Computed values

1. MnTa2S6 in P-1: r2SCAN+rVV10 bulk modulus 34 GPa
2. LaCu2Al2 in I4/mmm: r²SCAN bulk modulus 90 GPa
3. Ba₆BiSb₂P in P2₁/c, #14: r2SCAN+rVV10 bulk modulus 25 GPa
4. V2MoZn in P4/nmm: MACE-MPA-0 (machine-learned potential) bulk modulus 174 GPa
5. HfZr₂N₄ in Pnma, #62: r²SCAN bulk modulus 240 GPa
6. Ru₅CoAl₄ in P4/mmm, #123: PET-OMat-S (machine-learned potential) bulk modulus 196 GPa
7. Mn₄Rh₂IrPt in I4/mmm, #139: r²SCAN bulk modulus 179 GPa
8. HfPtZn in Cmcm, #63: r²SCAN bulk modulus 172 GPa
9. NiPt2Zn4 in R-3m: r²SCAN bulk modulus 149 GPa
10. Ca₄Pt₃TiO₁₂ in R3̄, #148: r²SCAN bulk modulus 148 GPa
11. VRu3Si2 in P4/mmm: r²SCAN bulk modulus 273 GPa
12. B-type Sc₂O₃: r²SCAN bulk modulus 190 GPa; vs lab value: Sc2O3 (Ia-3): bulk modulus = 188 GPa (isothermal)
13. YAg₄Al₂ in I4/mmm, #139: r²SCAN bulk modulus 102 GPa
14. Ca₂RhCuSn₄ in Amm2, #38: r²SCAN bulk modulus 64 GPa
15. RhPtZn₄Ge₂ in P6̄m2, #187: r²SCAN bulk modulus 134 GPa
16. K₃Fe₂Sc(SeO₃)₆ in P3̄1m, #162: r²SCAN bulk modulus 46 GPa
17. TbAgPb in P63mc: r²SCAN bulk modulus 72 GPa
18. CaCuIn in P-62m: r²SCAN bulk modulus 56 GPa
19. Tl₄Ta₂S₁₁ in P1̄, #2: r2SCAN+rVV10 bulk modulus 23 GPa
20. Pb₄Bi₂Te₇ in R3̄m, #166: r2SCAN+rVV10 bulk modulus 36 GPa
21. SnPtTe₄ in P2/m, #10: PET-OMAD-S (machine-learned potential) bulk modulus 58 GPa
22. SrGe2 in R-3m: r²SCAN bulk modulus 52 GPa
23. SrCaAu2Sb2 in P-3m1: r2SCAN+rVV10 bulk modulus 59 GPa
24. ZnTa2O6 in Pbcn: r²SCAN bulk modulus 182 GPa
25. Sr₂IrN₂ in I4/mmm, #139: r²SCAN bulk modulus 77 GPa
26. TaAu₅ in P4/mmm, #123: r²SCAN bulk modulus 166 GPa
27. LaNiIn₃ in I4mm, #107: r²SCAN bulk modulus 74 GPa
28. Na₇Al(CO₃)₂(HCO₃)₂F₄ in P1̄, #2: r²SCAN bulk modulus 54 GPa
29. In₂Al₄As₅P in P3m1, #156, on the lattice of Ga2Al4As5P: PBEsol bulk modulus 92 GPa
30. V₃O₅F₃ in Cc, #9: r2SCAN+U bulk modulus 57 GPa
31. LaTaGe in P4/nmm: PBEsol bulk modulus 81 GPa
32. ScGaO3 in Pna21: r²SCAN bulk modulus 171 GPa